Experimental results

TaSe2 (4H(b), P63/mmc, Z = 4) by measurement -> cell volume V 261 Å³
MgCu2O3 (Pmmn, 12 atoms per cell, diffraction) by measurement -> cell volume V 119 Å³
SmCo4B (P6/mmm, 12 atoms per cell) by measurement -> cell volume V 155 Å³
KOsF6 (rhombohedral, R-3, hexagonal axes, Z = 3, X-ray powder diffraction) by measurement -> cell volume V 364 Å³
PbTe (cubic, Fm-3m, Z = 4, 298 K) by measurement -> cell volume V 270 Å³
Gd2Ti2S2O5 (I4/mmm, 22 atoms per cell, powder X-ray diffraction refinement) by measurement -> cell volume V 331 Å³
TiCr2 (Fd-3m, Z = 8, polycrystal, Powder X-ray diffraction with Si standard) by measurement -> cell volume V 334 Å³
Na2P3HO9 (P-1, 30 atoms per cell, diffraction) by measurement -> cell volume V 376 Å³
ZnSiAs2 (chalcopyrite, I-42d, Z = 4, 298 K) by measurement -> cell volume V 342 Å³
Sb2S2O (P-1, 20 atoms per cell, diffraction) by measurement -> cell volume V 427 Å³
Fe2BP3O12 (P63/m, 36 atoms per cell, 293 K, diffraction) by measurement -> cell volume V 414 Å³
ZnCr2O4 (Fd-3m, 56 atoms per cell, 295 K, powder X-ray diffraction) by measurement -> cell volume V 578 Å³
C17H23Cl2N3O2Zn (P1, Z = 1, 150 K, diffraction) by measurement -> cell volume V 482 Å³
HgS (β, F-43m, 8 atoms per cell) by measurement -> cell volume V 200 Å³
Ca (Fm-3m, 4 atoms per cell) by measurement -> cell volume V 174 Å³
Ca3La3(BO3)5 (P63mc, Z = 2) by measurement -> cell volume V 614 Å³